| crystal | symmetry | method | result | experimental value |
|---|---|---|---|---|
| C10H8O2 | P2_1 | r2SCAN+rVV10 | electron DOS effective mass 4.7 m0; effective density of states at the conduction band edge at 300 K 2.6e+20 cm⁻³; energy separation to the next conduction band 0.00 eV; hole effective mass 3.8 m0; hole DOS mass m_dh 4.4 m0; effective density of states at the valence band edge at 300 K 2.3e+20 cm⁻³ | - |
| PbBi2Se4 | R-3m | r2SCAN+rVV10 | electron DOS effective mass 0.24 m0; effective density of states at the conduction band edge at 300 K 2.9e+18 cm⁻³; energy separation to the next conduction band 0.79 eV; hole effective mass 0.38 m0; hole DOS mass m_dh 0.37 m0; effective density of states at the valence band edge at 300 K 5.7e+18 cm⁻³ | - |
| Tl4Ce3PuSe8 | R-3m | r2SCAN+rVV10 | electron DOS effective mass 15 m0; effective density of states at the conduction band edge at 300 K 1.4e+21 cm⁻³; ΔE to next CB (same spin) 0.07 eV; E_CBM(opposite spin) − E_CBM 1.13 eV; hole DOS mass m_dh 21 m0; effective density of states at the valence band edge at 300 K 2.5e+21 cm⁻³ | - |
| CaNi2RuO6 | R3 | r2SCAN+U | electron DOS effective mass 10 m0; effective density of states at the conduction band edge at 300 K 8e+20 cm⁻³; ΔE to next CB (same spin) 0.75 eV; hole effective mass 9.6 m0; hole DOS mass m_dh 14 m0; effective density of states at the valence band edge at 300 K 1.4e+21 cm⁻³ | - |
| In2CrBr8 | C2/m | r2SCAN+U+rVV10 | electron DOS effective mass 9.8 m0; effective density of states at the conduction band edge at 300 K 7.7e+20 cm⁻³; ΔE to next CB (same spin) 0.01 eV; hole effective mass 8.7 m0; hole DOS mass m_dh 6.5 m0; effective density of states at the valence band edge at 300 K 4.1e+20 cm⁻³ | - |
| Ca2OBrF | C2/m | r2SCAN | electron DOS effective mass 0.45 m0; effective density of states at the conduction band edge at 300 K 7.7e+18 cm⁻³; energy separation to the next conduction band 1.56 eV; hole effective mass 8.9 m0; hole DOS mass m_dh 15 m0; effective density of states at the valence band edge at 300 K 1.5e+21 cm⁻³ | - |
| Ca3CdCl8 | R-3m | r2SCAN+rVV10 | electron DOS effective mass 0.53 m0; effective density of states at the conduction band edge at 300 K 9.6e+18 cm⁻³; energy separation to the next conduction band 1.53 eV; hole effective mass 2.7 m0; hole DOS mass m_dh 5.3 m0; effective density of states at the valence band edge at 300 K 3.1e+20 cm⁻³ | - |
| Na3PmTb2Te6 | C2/m | r2SCAN+rVV10 | electron DOS effective mass 1.2 m0; effective density of states at the conduction band edge at 300 K 3.3e+19 cm⁻³; energy separation to the next conduction band 0.32 eV; hole effective mass 0.53 m0; hole DOS mass m_dh 1.1 m0; effective density of states at the valence band edge at 300 K 2.7e+19 cm⁻³ | - |
| CaEuH2Br2 | P4mm | r2SCAN | electron DOS effective mass 0.53 m0; effective density of states at the conduction band edge at 300 K 9.7e+18 cm⁻³; ΔE to next CB (same spin) 0.72 eV; E_CBM(opposite spin) − E_CBM 0.24 eV; hole DOS mass m_dh 39 m0; effective density of states at the valence band edge at 300 K 6.2e+21 cm⁻³ | - |
| Cu2(OH)3Cl (copper oxychloride) | Pnma | r2SCAN | electron DOS effective mass 6.9 m0; effective density of states at the conduction band edge at 300 K 4.5e+20 cm⁻³; ΔE to next CB (same spin) 0.00 eV; hole effective mass 7.3 m0; hole DOS mass m_dh 11 m0; effective density of states at the valence band edge at 300 K 8.7e+20 cm⁻³ | - |
| LiYPaSe4 | Imma | r2SCAN+rVV10 | electron DOS effective mass 1.6 m0; effective density of states at the conduction band edge at 300 K 5e+19 cm⁻³; ΔE to next CB (same spin) 0.00 eV; hole DOS mass m_dh 23 m0; effective density of states at the valence band edge at 300 K 2.8e+21 cm⁻³; splitting between the top valence band and the next same-spin band 0.00 eV | - |
| Ba2GeSi3O10 | P2_1 | r2SCAN | electron DOS effective mass 0.52 m0; effective density of states at the conduction band edge at 300 K 9.3e+18 cm⁻³; energy separation to the next conduction band 0.58 eV; hole effective mass 7.3 m0; hole DOS mass m_dh 7.9 m0; effective density of states at the valence band edge at 300 K 5.6e+20 cm⁻³ | - |
| Na2CrVSe4 | P2/m | r2SCAN | electron DOS effective mass 0.71 m0; effective density of states at the conduction band edge at 300 K 1.5e+19 cm⁻³; ΔE to next CB (same spin) 1.60 eV; E_CBM(opposite spin) − E_CBM 1.11 eV; hole effective mass 2.0 m0; hole DOS mass m_dh 3.8 m0 | - |
| SmMo2SbO9 | C2/c | r2SCAN | electron DOS effective mass 3.4 m0; effective density of states at the conduction band edge at 300 K 1.6e+20 cm⁻³; energy separation to the next conduction band 0.00 eV; hole effective mass 12 m0; hole DOS mass m_dh 7.6 m0; effective density of states at the valence band edge at 300 K 5.3e+20 cm⁻³ | - |
| BaIr2P2 | P3_221 | r2SCAN | electron DOS effective mass 2.4 m0; effective density of states at the conduction band edge at 300 K 9.1e+19 cm⁻³; energy separation to the next conduction band 0.29 eV; hole effective mass 0.43 m0; hole DOS mass m_dh 1.5 m0; effective density of states at the valence band edge at 300 K 4.7e+19 cm⁻³ | - |
| KMg2FeAlSi3O12 | P1 | r2SCAN+U | electron DOS effective mass 11 m0; effective density of states at the conduction band edge at 300 K 9.5e+20 cm⁻³; ΔE to next CB (same spin) 0.89 eV; hole effective mass 4.5 m0; hole DOS mass m_dh 11 m0; effective density of states at the valence band edge at 300 K 8.9e+20 cm⁻³ | - |
| 3R-WSe2 | R3m | r2SCAN+rVV10 | electron DOS effective mass 1.8 m0; effective density of states at the conduction band edge at 300 K 6.1e+19 cm⁻³; energy separation to the next conduction band 0.96 eV; hole effective mass 0.84 m0; hole DOS mass m_dh 0.84 m0; effective density of states at the valence band edge at 300 K 1.9e+19 cm⁻³ | WSe2 (monolayer, P63/mmc): hole mass 0.45 m_e (monolayer, temperature dependence of Shubnikov-de Haas oscillation amplitude) |
| CaCuF6 | P-1 | r2SCAN | electron DOS effective mass 15 m0; effective density of states at the conduction band edge at 300 K 1.4e+21 cm⁻³; ΔE to next CB (same spin) 0.55 eV; hole effective mass 7.6 m0; hole DOS mass m_dh 13 m0; effective density of states at the valence band edge at 300 K 1.2e+21 cm⁻³ | - |
| Li3ScIn2O6 | C2/m | r2SCAN | electron DOS effective mass 0.46 m0; effective density of states at the conduction band edge at 300 K 7.7e+18 cm⁻³; energy separation to the next conduction band 2.03 eV; hole effective mass 1.8 m0; hole DOS mass m_dh 4.2 m0; effective density of states at the valence band edge at 300 K 2.2e+20 cm⁻³ | - |
| C11H10Br2N4 | C2/c | r2SCAN+rVV10 | electron DOS effective mass 6.7 m0; effective density of states at the conduction band edge at 300 K 4.3e+20 cm⁻³; energy separation to the next conduction band 0.00 eV; hole effective mass 12 m0; hole DOS mass m_dh 8.7 m0; effective density of states at the valence band edge at 300 K 6.4e+20 cm⁻³ | - |
| Rb3AgHg2Cl8 | P-3m1 | r2SCAN+rVV10 | electron DOS effective mass 0.47 m0; effective density of states at the conduction band edge at 300 K 8e+18 cm⁻³; energy separation to the next conduction band 0.87 eV; hole effective mass 2.3 m0; hole DOS mass m_dh 10 m0; effective density of states at the valence band edge at 300 K 8.5e+20 cm⁻³ | - |
| Cs2Li3Br5 | C2/m | r2SCAN+rVV10 | electron DOS effective mass 0.38 m0; effective density of states at the conduction band edge at 300 K 5.8e+18 cm⁻³; energy separation to the next conduction band 0.78 eV; hole effective mass 1.9 m0; hole DOS mass m_dh 2.4 m0; effective density of states at the valence band edge at 300 K 9.4e+19 cm⁻³ | - |
| La3YSe6 | P2_1/c | r2SCAN+rVV10 | electron DOS effective mass 2.5 m0; effective density of states at the conduction band edge at 300 K 1e+20 cm⁻³; energy separation to the next conduction band 0.00 eV; hole effective mass 0.67 m0; hole DOS mass m_dh 0.88 m0; effective density of states at the valence band edge at 300 K 2.1e+19 cm⁻³ | - |
| Rb2NaNbS4 | P-1 | r2SCAN+rVV10 | electron DOS effective mass 2.2 m0; effective density of states at the conduction band edge at 300 K 7.9e+19 cm⁻³; energy separation to the next conduction band 0.14 eV; hole effective mass 1.6 m0; hole DOS mass m_dh 3.0 m0; effective density of states at the valence band edge at 300 K 1.3e+20 cm⁻³ | - |
| CdMnCl6 | R-3m | r2SCAN+U+rVV10 | electron DOS effective mass 7.9 m0; effective density of states at the conduction band edge at 300 K 5.6e+20 cm⁻³; ΔE to next CB (same spin) 0.01 eV; hole effective mass 3.6 m0; hole DOS mass m_dh 7.3 m0; effective density of states at the valence band edge at 300 K 4.9e+20 cm⁻³ | - |
| NaSnN | P6_3mc | r2SCAN+rVV10 | electron DOS effective mass 0.22 m0; effective density of states at the conduction band edge at 300 K 2.7e+18 cm⁻³; energy separation to the next conduction band 1.33 eV; hole effective mass 1.1 m0; hole DOS mass m_dh 6.9 m0; effective density of states at the valence band edge at 300 K 4.6e+20 cm⁻³ | - |
| AgAlTeSe | Cc | r2SCAN+rVV10 | electron DOS effective mass 0.15 m0; effective density of states at the conduction band edge at 300 K 1.5e+18 cm⁻³; energy separation to the next conduction band 0.65 eV; hole effective mass 0.59 m0; hole DOS mass m_dh 0.67 m0; effective density of states at the valence band edge at 300 K 1.4e+19 cm⁻³ | - |
| Gd4N2SeS2 | C2/m | r2SCAN | electron DOS effective mass 1.6 m0; effective density of states at the conduction band edge at 300 K 5.2e+19 cm⁻³; ΔE to next CB (same spin) 0.83 eV; hole effective mass 0.80 m0; hole DOS mass m_dh 1.2 m0; effective density of states at the valence band edge at 300 K 3.2e+19 cm⁻³ | - |
| Rb3(SO4)F | I4/mcm | r2SCAN | electron DOS effective mass 0.46 m0; effective density of states at the conduction band edge at 300 K 7.9e+18 cm⁻³; energy separation to the next conduction band 1.96 eV; hole effective mass 6.6 m0; hole DOS mass m_dh 14 m0; effective density of states at the valence band edge at 300 K 1.4e+21 cm⁻³ | - |
| PrTbO2Br2 | P4mm | r2SCAN+rVV10 | electron DOS effective mass 0.64 m0; effective density of states at the conduction band edge at 300 K 1.3e+19 cm⁻³; energy separation to the next conduction band 0.24 eV; hole effective mass 1.9 m0; hole DOS mass m_dh 5.7 m0; effective density of states at the valence band edge at 300 K 3.4e+20 cm⁻³ | - |
| CuMgMn4O8 | P1 | r2SCAN+U | electron DOS effective mass 0.56 m0; effective density of states at the conduction band edge at 300 K 1e+19 cm⁻³; ΔE to next CB (same spin) 1.12 eV; E_CBM(opposite spin) − E_CBM 0.82 eV; hole effective mass 3.3 m0; hole DOS mass m_dh 3.7 m0 | - |
| YBiOSe2 | P4/nmm | r2SCAN+rVV10 | electron DOS effective mass 0.80 m0; effective density of states at the conduction band edge at 300 K 1.8e+19 cm⁻³; energy separation to the next conduction band 0.13 eV; hole effective mass 0.19 m0; hole DOS mass m_dh 1.1 m0; effective density of states at the valence band edge at 300 K 2.8e+19 cm⁻³ | - |